Computed values

According to r2SCAN+rVV10, C10H11N3O3 (space group Cc) has a distance to the next valence band of 0.00 eV. At the r2SCAN with HSE06 band edges level, a vacancy on the S sublattice ($\mathrm{V_{S}}$) in magnesium scandium sulfide (MgSc$_2$S$_4$) (space group No. 227) (remark: further charges may be stable) shows an emission width at 300 K (hole capture at charge 0) of 0.49 eV. At the r2SCAN meta-GGA level, Zn4KSbO7 (space group P63mc, No. 186) shows a vibrational free energy (50 K) of 60 meV/atom, a vibrational free energy (100 K) of 58 meV/atom, a vibrational free energy (200 K) of 46 meV/atom, a vibrational free energy (298 K) of 27 meV/atom, a vibrational free energy (600 K) of -70 meV/atom and a vibrational free energy (1000 K) of -254 meV/atom. Measurements on Gd2O3 (Ia-3) find a band gap of 5.4 eV (at an unstated temperature). At the HSE06 hybrid DFT level, Gd2O3 (space group P63mc) shows a computed band gap of 5.3 eV. At the r2SCAN0 level, molybdenum sesquisulfide (Mo$_2$S$_3$) (space group No. 11) shows a lattice constant a of 6.076 Å, a lattice constant b of 3.226 Å, a lattice constant c of 8.625 Å and a cell angle β of 102.24 degrees. According to r2SCAN meta-GGA, Li1 N2 O6 Rb1 (space group P212121) has a formation energy of -1.0 eV per atom. According to r2SCAN meta-GGA, SrMgAu$_5$ (space group No. 119) has a states at the Fermi level of 0.33 per eV per atom. At the DFT (PBEsol) level, RePd5 (space group Cmmm) (+2.4% biaxial strain in the (001) plane) shows a volume of 15 Å³ per atom. According to HSE06 hybrid DFT, an O–H defect pair ($\mathrm{O_{N}}$–$\mathrm{H_{i}}$) in beta-silicon nitride (remark: the host may rearrange around O_N–H_i(0)) has a binding energy (positive if they attract) (Fermi level at mid-gap) of 1.74 eV. At the r2SCAN+rVV10 level, SrLaAuSe$_3$ (space group No. 63) shows an electron density of states mass of 0.24 m_e, an effective density of conduction states at 300 K of 2.9e+18 per cm³, a distance to the next conduction band of 0.33 eV, a hole mass of 0.94 m_e, a hole density of states mass of 1.1 m_e and an effective density of valence states at 300 K of 3e+19 per cm³. According to DFT (PBEsol), tetragonal ZrTi2AgN (space group P4/mmm, #123) (under uniaxial strain of +1% in the [110] direction) has a density of states within about 0.2 eV of the Fermi level of 0.865 states/eV per atom, an energy relative to the unstrained cell of 1.009 meV/atom and a uniaxial stress, positive in tension of 2.236 GPa. At the r2SCAN meta-GGA level, KScS$_4$ (space group No. 125) shows a formation energy of -1.3 eV per atom. At the r2SCAN+rVV10 level, P42/mnm MgF2(110) on P42/mnm ZnF2(110) shows a work of separation of 1.62 J/m², a shortest distance across of 1.96 Å and an interface dipole of -0.156 eV. At the r2SCAN meta-GGA level, GdLiO$_2$ (space group No. 166) shows a hole mass (harmonic mean over directions) of 1.236 m_e, a shear modulus (Hill average) of 21.84 GPa, a Young's modulus (Hill average) of 61.06 GPa, an elastic constant C11 of 184.7 GPa, an elastic constant C12 of 58.91 GPa and an elastic constant C13 of 49.74 GPa. At the r2SCAN meta-GGA level, Mg$_7$In$_2$ (space group No. 162) shows a plasma frequency of 6.39 eV, a rms Fermi velocity of 9.78 ×10⁵ m/s, a resistivity times mean free path of 12.7 ×10⁻¹⁶ Ω m², a lowest plasma frequency of 5.79 eV, a highest plasma frequency of 6.66 eV and a resistivity times mean free path along best axis of 12.0 ×10⁻¹⁶ Ω m². At the r2SCAN meta-GGA level, Nb$_5$PdPt$_4$ (space group No. 123) shows a shear modulus of 114 GPa, a Young's modulus of 294 GPa, a Poisson ratio of 0.29, a density of 13.9 g/cm³, a hydrostatic bulk modulus of 238 GPa and a universal anisotropy index of 1.1. According to HSE06 hybrid DFT, a neutral vacancy on the Cl sublattice ($\mathrm{V_{Cl}}$) in CoTcCl$_6$ (space group No. 162) (24-atom supercell) (remark: doubtful) has a computed widest gap near the Fermi level of 1.096 eV. At the PET-OMAD-S (machine-learned potential) level, GeS (space group F-43m) (remark: doubtful: it includes the strain energy of another functional's geometry) shows an energy relative to the rocksalt structure of 331.1 meV/atom. At the HSE06 hybrid DFT level, MgZn$_3$Se$_2$Te$_2$ (space group No. 156) (at p = 8 GPa) shows a computed smallest direct gap of 1.988 eV. At the r2SCAN meta-GGA level, IrCu$_5$ (space group No. 65) (lattice parameters set to IrNi$_5$ values) shows a computed band gap of 0.0 eV. According to r2SCAN+rVV10, C$_4$H$_8$N$_2$O (space group No. 14) has an elastic constant (C44) of 19.1 GPa, an elastic constant (C55) of 4.4 GPa, an elastic constant (C66) of 7.3 GPa, an elastic constant (C15) of 1.6 GPa, an elastic constant (C25) of -5.4 GPa and an elastic constant (C35) of -2.8 GPa. At the HSE06 hybrid DFT level, Ba2Rh (space group P-3m1) shows a density of states within about 0.2 eV of the Fermi level of 0.594 states/eV per atom, a mean Fermi velocity of 4.914 10⁵ m/s, a shear modulus (Hill average) of 4.11 GPa, a Young's modulus (Hill average) of 10.98 GPa, an elastic constant C11 of 31.61 GPa and an elastic constant C12 of 11.80 GPa. According to r2SCAN+rVV10, K$_2$Li$_2$NpTe$_4$ (space group No. 12) has an electron mass (along b) of 2.6 m_e, an electron mass (at 6° from the normal to the bc plane) of 8.7 m_e and an electron mass (at 6° from c) of 26 m_e. At the r2SCAN+rVV10 level, Ca$_2$Cu (space group No. 62) shows a highest mode slope of 5.7 cm-1/GPa, a highest mode Gruneisen parameter of 0.76, a least Gruneisen parameter of modes from 50 cm-1 of 0.4 and a bulk modulus of 25 GPa. According to GW (G0W0@r2SCAN), ZnCd$_4$SSe$_4$ (space group No. 44) (under +3% shear between [100] and [010]) has a computed band gap of 1.6 eV. In experiments on LiCuVO4 (Imma), the static permittivity is 7.4 (single crystal, along a, 2 K, linear background of quasi-static polarisation loops). According to r2SCAN+D4, with HSE06's ε∞, lithium copper vanadate (LiCuVO$_4$) (space group No. 74) has a static dielectric constant of 11. According to HSE06 hybrid DFT, substitutional Cl on the O site ($\mathrm{Cl_{O}}$) in cuprite (copper(I) oxide) (remark: the host may rearrange around Cl_O(-1); shallow levels aren't counted) has a lowest stable charge of -1 e. At the r2SCAN meta-GGA level, MgPtZn$_2$ (space group No. 62) shows a unscreened plasma energy of free electrons of 4.97 eV, a least unscreened plasma energy over polarisations of 4.68 eV, a lowest plasmon of 12.42 eV, a plasmonic quality −ε1/ε2 at 633 nm of 0.61, a sunlight absorbed by an opaque piece of 33 % and a daylight through a 10 nm film of 26 %. At the r2SCAN, against HSE06's band edges level, Sb on S's site in Cd5OS4 (space group I-4m2) shows a peak of the defect's emission of 1.03 eV and a defect's classical barrier to capture of 0.76 eV. At the r2SCAN + SOC level, Cs$_2$PdH$_4$ (space group No. 136) shows a valence spin splitting of 0.00 meV, a valence spin splitting coefficient α of 0.00 eV Å, a conduction spin splitting of 0.00 meV and a conduction spin splitting coefficient α of 0.00 eV Å. According to HISS, a neutral vacancy on the Ir sublattice ($\mathrm{V_{Ir}}$) in SrRu$_2$IrGa$_4$ (space group No. 166) (32-atom supercell) has a density of states within about 0.4 eV of the Fermi level of 0.393 states/eV per atom. According to r2SCAN meta-GGA, LaCe$_2$Sn$_3$Bi$_6$ (space group No. 12) (+3% uniaxial deformation along [010]) has a volume of 29 Å³ per atom.